Calculated properties

Task: estimate the r2SCAN result for Ir<sub>4</sub>ZrY<sub>2</sub>Ge<sub>3</sub> in P-4m2.
Answer: energy above hull 53 meV/atom, cohesive energy 6.32 eV/atom, states at Fermi level 0.41 per eV per atom, unenhanced Sommerfeld coefficient 9.6 mJ/(mol K²), density 11.28 g/cm³ and formation energy with spin-orbit coupling -0.898 eV/atom

Task: estimate the r2SCAN result for Ra<sub>4</sub>CmIr<sub>3</sub>O<sub>12</sub> in C2/m.
Answer: energy above hull 0.0 meV/atom, cohesive energy 5.39 eV/atom, states at Fermi level 0.30 per eV per atom, unenhanced Sommerfeld coefficient 0.85 ×10⁻⁴ k_B/K per atom, density 10.31 g/cm³ and net moment 0.00 μB per formula unit

Task: estimate the r2SCAN result for Ag<sub>2</sub>Ca<sub>6</sub>N in P2<sub>1</sub>/c.
Answer: energy above hull 3 meV/atom, cohesive energy 3.01 eV/atom, states at Fermi level 0.47 per eV per atom, unenhanced Sommerfeld coefficient 9.99 mJ/(mol K²) and density 3.07 g/cm³

Q: What does r2SCAN give for TiZr<sub>3</sub>O in Pm-3m?
A: The energy above hull is 77 meV/atom, the cohesive energy is 6.08 eV/atom, the states at Fermi level is 0.80 per eV per atom, the unenhanced Sommerfeld coefficient is 9.40 mJ/(mol K²) and the density is 6.25 g/cm³.

Q: What does r2SCAN give for IrSrO<sub>3</sub> in R-3c?
A: The energy above hull is 57 meV/atom, the cohesive energy is 5.28 eV/atom, the states at Fermi level is 0.37 per eV per atom, the unenhanced Sommerfeld coefficient is 4.35 mJ/(mol K²), the density is 8.87 g/cm³ and the formation energy with spin-orbit coupling is -1.822 eV/atom.
Experimentally, IrSrO3 (C2/c) has a Sommerfeld coefficient of 7 mJ/(mol K²) (roughly, from the heat capacity, on a polycrystal).

Task: estimate the r2SCAN result for ZnTi<sub>2</sub>ZrC in P4/mmm.
Answer: energy above hull 55 meV/atom, cohesive energy 5.35 eV/atom, states at Fermi level 0.43 per eV per atom, unenhanced Sommerfeld coefficient 5.10 mJ/(mol K²) and density 5.61 g/cm³

Q: What does r2SCAN give for Ta2V4C3P3 in C2/c?
A: The energy above hull is 23 meV/atom, the cohesive energy is 6.42 eV/atom, the states at Fermi level is 0.43 per eV per atom, the unenhanced Sommerfeld coefficient is 12.2 mJ/(mol K²), the density is 8.07 g/cm³ and the formation energy with spin-orbit coupling is -0.784 eV/atom.

Task: estimate the r2SCAN result for GaCu<sub>3</sub>Sr<sub>2</sub>Ge<sub>4</sub> in P-4m2.
Answer: energy above hull 18 meV/atom, cohesive energy 3.75 eV/atom, states at Fermi level 0.33 per eV per atom, unenhanced Sommerfeld coefficient 7.7 mJ/(mol K²) and density 6.39 g/cm³

Q: What does r2SCAN give for Bi<sub>3</sub>PtPd<sub>12</sub> in P4/mmm?
A: The energy above hull is 14 meV/atom, the cohesive energy is 4.04 eV/atom, the states at Fermi level is 0.36 per eV per atom, the unenhanced Sommerfeld coefficient is 13.4 mJ/(mol K²), the density is 13.08 g/cm³ and the formation energy with spin-orbit coupling is -0.142 eV/atom.

Q: What does r2SCAN give for Ba<sub>4</sub>KF<sub>10</sub> in I4/m?
A: The energy above hull is 57 meV/atom, the cohesive energy is 4.89 eV/atom, the states at Fermi level is 1.19 per eV per atom, the unenhanced Sommerfeld coefficient is 42.1 mJ/(mol K²) and the density is 4.35 g/cm³.

Q: What does r2SCAN give for GaCo<sub>3</sub>Nb<sub>2</sub> in P6<sub>3</sub>/mmc?
A: The energy above hull is 55 meV/atom, the cohesive energy is 5.20 eV/atom, the states at Fermi level is 0.70 per eV per atom, the unenhanced Sommerfeld coefficient is 9.96 mJ/(mol K²) and the density is 8.72 g/cm³.

Task: estimate the r2SCAN result for Sn<sub>2</sub>Cu<sub>6</sub>Ca in P4/mmm.
Answer: energy above hull 91 meV/atom, cohesive energy 3.65 eV/atom, states at Fermi level 0.33 per eV per atom, unenhanced Sommerfeld coefficient 6.93 mJ/(mol K²), density 7.18 g/cm³ and formation energy with spin-orbit coupling -0.097 eV/atom

Task: estimate the r2SCAN result for GaPd<sub>2</sub>Te in P2<sub>1</sub>/c.
Answer: energy above hull 32 meV/atom, cohesive energy 3.83 eV/atom, states at Fermi level 0.33 per eV per atom, unenhanced Sommerfeld coefficient 3.08 mJ/(mol K²), density 8.94 g/cm³ and formation energy with spin-orbit coupling -0.493 eV/atom

Q: What does r2SCAN give for AlNb<sub>5</sub>P<sub>2</sub> in I4/mcm?
A: The energy above hull is 17 meV/atom, the cohesive energy is 6.10 eV/atom, the states at Fermi level is 0.47 per eV per atom, the unenhanced Sommerfeld coefficient is 8.96 mJ/(mol K²) and the density is 7.14 g/cm³.

Q: What does r2SCAN give for Ga<sub>2</sub>YSb in P4/mmm?
A: The energy above hull is 192 meV/atom, the cohesive energy is 3.60 eV/atom, the states at Fermi level is 0.28 per eV per atom, the unenhanced Sommerfeld coefficient is 2.64 mJ/(mol K²), the density is 6.62 g/cm³ and the formation energy with spin-orbit coupling is -0.513 eV/atom.

Task: estimate the r2SCAN result for TiFeIrIn in F-43m.
Answer: energy above hull 132 meV/atom, cohesive energy 5.08 eV/atom, states at Fermi level 0.53 per eV per atom, unenhanced Sommerfeld coefficient 5.04 mJ/(mol K²), density 11.13 g/cm³ and formation energy with spin-orbit coupling -0.361 eV/atom